First-principles data

tetragonal Al2IrNiCo2Fe2 (P-4m2, #115) by r²SCAN -> Re(ε) at 633 nm 8.7, ε″(633 nm) 24
rhombohedral NiCl2O8 (R-3, #148), at 300 K by r2SCAN+rVV10 -> cubic anharmonic force as a percentage of the harmonic force at classical thermal displacements 13
tetragonal Nb3Si(110)/rhombohedral B6P(10-11) by r2SCAN+rVV10 -> minimum interfacial distance 2.27 Å, interfacial dipole -0.948 eV
La7Tl3N2 (Cmmm) by r²SCAN -> volume per atom 27.8 Å3/atom
orthorhombic YF3(010)/cubic ZnTe(110) by r2SCAN+rVV10 -> W_sep 0.27 J m-2, minimum interfacial distance 2.62 Å, interfacial dipole 0.08 eV
MnCu3Al4 (P4/mmm) by r²SCAN -> calculated bandgap energy 0.00 eV
Pt5Ge2 (C2/c) by r²SCAN -> N(E_F) with SOC 0.40 per eV per atom
zircon-type ZrSiO4, pair made of an interstitial H atom and a La substitutional on Zr by HSE06 -> total magnetic moment in charge state +2 2 μ_B, total magnetic moment in charge state 0 0 μ_B, total magnetic moment in charge state -2 0 μ_B
tetragonal Pa2AcCeO8 (I-4m2, #119) by r²SCAN -> shortest Pa–O bond length 2.32 Å, shortest Ce–O bond length 2.46 Å, shortest Ac–O bond length 2.52 Å
tetragonal AuRu2Nb3 (P4/mmm, #123) by r²SCAN -> volume-specific absorption cross-section σ_abs/V of a small sphere in H₂O (400–700 nm) 9.5 μm²/μm³, volume-specific absorption cross-section σ_abs/V of a small sphere in H₂O (700–1350 nm) 3.5 μm²/μm³
tetragonal In5NAs4 (I-4, #82), Cd substitutional on In (next to 4 As), 1 in 20 by vdW-DF2 -> calculated ε(lowest unoccupied) − ε(highest occupied) 0.000 eV
trigonal V2SmRb3O8 (P-3m1, #164) by r²SCAN -> conduction-band effective mass 1.50 m_e
tetragonal NiGe (P4/nmm, #129) by r²SCAN -> worst-axis resistivity scaling figure of merit ρ_0 × λ 14.5 ×10⁻¹⁶ Ω m²
KNBr (C2/m) by r2SCAN+rVV10 -> effective electron mass at 17° to the c direction 2.4 m_e, electron effective mass at 17° from the normal to the bc plane 7.1 m_e, electron effective mass along the b axis 10 m_e
monoclinic Cr2Ag2O7 (C2/m, #12) by r²SCAN -> elastic shear modulus 15.9 GPa, modulus of elasticity in tension 43.3 GPa, Poisson coefficient 0.36, calculated density 4.53 g/cc, inverse volume compressibility 50.6 GPa, Ranganathan–Ostoja-Starzewski anisotropy index 2.2 [experimental value: Cr2Ag2O7 (P-1): density = 4.77 g/cm³ (298 K)]
tetragonal Cu2NiCoLa2Si4 (P4mm, #99), +3% biaxial strain in the (110) plane, other dimensions held by PBEsol -> spectral reflectance at 589 nm 46.07 %, real part of the complex refractive index at 589 nm 2.557, k (589 nm) 2.513, real part of the complex refractive index at 193 nm 1.609, k (193 nm) 2.284
trigonal SnAuTe (P3m1, #156) by r2SCAN+rVV10 -> formation energy from the elements -0.17 eV atom⁻¹
Ca3Sb2F (Pnma) by r2SCAN+rVV10 -> N_3d(E_F) of Ca in states/(eV·Ca atom) 0.074, N_5s(E_F) of Sb in states/(eV·Sb atom) 0.005, N_5p(E_F) of Sb in states/(eV·Sb atom) 0.32, N_2p(E_F) of F in states/(eV·F atom) 0.002
orthorhombic GaTb (Cmcm, #63) by r²SCAN -> volume per atom 24.0 Å3/atom [experimental value: volume = 24.13 Å³/atom (diffraction)]
Mn2WO5 (C2/c) by r2SCAN + spin-orbit coupling -> orbital moment μ_L of W for b-axis magnetisation -0.001 μ_B
amorphous HfSiO4, Ce on Si's site, mean over sites by HSE06 (remark: this method failed its lab check; a learned potential made the glass; the carrier often lies away from the defect) -> charge-state transition level (1+/0) referenced to the VBM 0.72 eV, charge-state transition level (1+/0) under the CBM 5.22 eV
Ca on InGaP2(110) by r2SCAN with HSE06 band edges (remark: this method failed a lab check: a barrier's change between two contacts on one III–V crystal; this method failed a lab check: a barrier's change between two nitrides or other such compounds on Si or Ge) -> n-type barrier height 0.79 eV, p-type barrier height 0.95 eV
orthorhombic Cu2Ca3O5 (Immm, #71), at 600 K by r²SCAN -> cubic anharmonic force as a percentage of the harmonic force at classical thermal displacements 22, four-phonon share of heat-carrying phonon scattering in per cent 18, percentage of κ_lat carried by phonon coherences 19
Fm-3m NaBr(100) on Imma Zn2SnO4(100) [spinel (110)], fit 3 by r2SCAN+rVV10 -> W_sep 0.741 J m-2, minimum interfacial distance 2.19 Å, interfacial dipole -0.675 eV
rhombohedral In2CdSiO6 (R3, #146), +2.25% biaxial strain in the (0001) plane by r2SCAN+D4 -> lowest Γ-point phonon frequency excluding acoustic modes (imaginary reported as negative) 100.1 cm^-1, mean electronic dielectric constant ε_∞ 4.327, polarization-averaged long-wavelength refractive index 2.080, optical birefringence (extraordinary minus ordinary) -0.085
cubic Ag3AsO4 (P-43n, #218), +3% biaxial strain in the (001) plane, other dimensions held by r²SCAN -> lowest Γ-point phonon frequency excluding acoustic modes (imaginary reported as negative) -37.11 cm^-1
rhombohedral Sn2AsTe (R3m, #160) by r2SCAN+rVV10 -> calculated density 6.03 g/cc, cohesive energy E_c 3.27 eV atom⁻¹, total density of states (TDOS) at E_F 0.068 per eV per atom
orthorhombic SnHgS (Cmcm, #63) by HSE06 + spin-orbit coupling -> Seebeck coefficient along c at zero doping and T = 300 K 2 μV K⁻¹, Seebeck coefficient along c at zero doping and T = 600 K 13 μV K⁻¹, Seebeck coefficient along c at zero doping and T = 900 K 27 μV K⁻¹
monoclinic WCoYNaO6 (P2_1, #4) by HSE06 -> magnitude of the largest Co magnetic moment within atomic spheres 2.63 μ_B
MgVO2 (C2/m) by r2SCAN+D3(BJ)-ATM -> largest local magnetic moment (spin contribution) 2.268 μ_B
trigonal MnAg2K3Br9 (P-3m1, #164) by HSE06 -> magnitude of the largest Mn magnetic moment within atomic spheres 4.34 μ_B
trigonal Ta2C(01-11)/orthorhombic YScO3(001) by r2SCAN+rVV10 -> minimum interfacial distance 1.98 Å, interfacial dipole 1.69 eV